MnHg₇O₂ (C2/m, monoclinic) / DFT (r2SCAN) / largest site-resolved magnetic moment 2.90 μB / min(E_non-FM) − EFM -9.7 meV per magnetic atom
GdTi2Os4B (P2/m) / DFT (r2SCAN) / largest site-resolved magnetic moment 7.02 μB / saturation magnetic polarisation Js 0.69 T / magnitude of the spin polarization at the Fermi level 1 % / min(E_non-FM) − EFM 2 meV per magnetic atom
Na₃Mn₃BiP₂ (P4/nmm, tetragonal) / r2SCAN+rVV10 / largest site-resolved magnetic moment 4.07 μB / saturation magnetic polarisation Js 0.00 T / min(E_non-FM) − EFM -446 meV per magnetic atom
Sr₂FeO₄ (I4/mmm, tetragonal) / DFT (r2SCAN) (remark: the magnetic order is undecided) / largest site-resolved magnetic moment 3.10 μB / saturation magnetic polarisation Js 0.48 T / magnitude of the spin polarization at the Fermi level 32 % / min(E_non-FM) − EFM 1 meV per magnetic atom; vs measured: ordered moment = 3.5 μB (for Fe, the largest in a cycloid that falls to 1.9 μB, at 1.8 K, by neutron diffraction, on a powder)
LiMnNb₂O₆ (R3, rhombohedral) / DFT (r2SCAN) / largest site-resolved magnetic moment 4.04 μB / saturation magnetic polarisation Js 0.42 T / magnitude of the spin polarization at the Fermi level 94 % / min(E_non-FM) − EFM 20 meV per magnetic atom
rhombohedral perovskite LaCrO₃ / DFT (r2SCAN) / largest site-resolved magnetic moment 2.32 μB / saturation magnetic polarisation Js 0.00 T / min(E_non-FM) − EFM -85 meV per magnetic atom; vs measured: LaCrO3 (perovskite, Pnma): ordered moment = 2.8 μB (for Cr)
Rb₂PdBr₅ (P4/mmm, tetragonal) / HSEsol / largest site-resolved magnetic moment 0.35 μB / saturation magnetic polarisation Js 0.00 T
RaFeO3 (R-3m) / r2SCAN+U / largest site-resolved magnetic moment 3.75 μB / saturation magnetic polarisation Js 0.42 T / magnitude of the spin polarization at the Fermi level 100 % / min(E_non-FM) − EFM -19 meV per magnetic atom
VF₃ (P6/mmm, hexagonal) / r2SCAN+U / largest site-resolved magnetic moment 1.55 μB / saturation magnetic polarisation Js 0.00 T / min(E_non-FM) − EFM -12 meV per magnetic atom
Fe₂OBr₂F (P1̄, triclinic) / r2SCAN+rVV10 / largest site-resolved magnetic moment 3.45 μB / saturation magnetic polarisation Js 0.00 T / min(E_non-FM) − EFM -161 meV per magnetic atom
BaMnSb₂ (I4/mmm, tetragonal) / DFT-PBE / largest site-resolved magnetic moment 3.78 μB / saturation magnetic polarisation Js 0.00 T / magnitude of the spin polarization at the Fermi level 0.0 % / min(E_non-FM) − EFM -366 meV per magnetic atom; vs measured: ordered moment = 3.95 μB (for Mn, at 4 K, by neutron diffraction, on a single crystal)
Ba₄CoFe₃O₁₁ (I4mm, tetragonal) / DFT (r2SCAN) / largest site-resolved magnetic moment 3.74 μB / saturation magnetic polarisation Js 0.00 T / min(E_non-FM) − EFM -109 meV per magnetic atom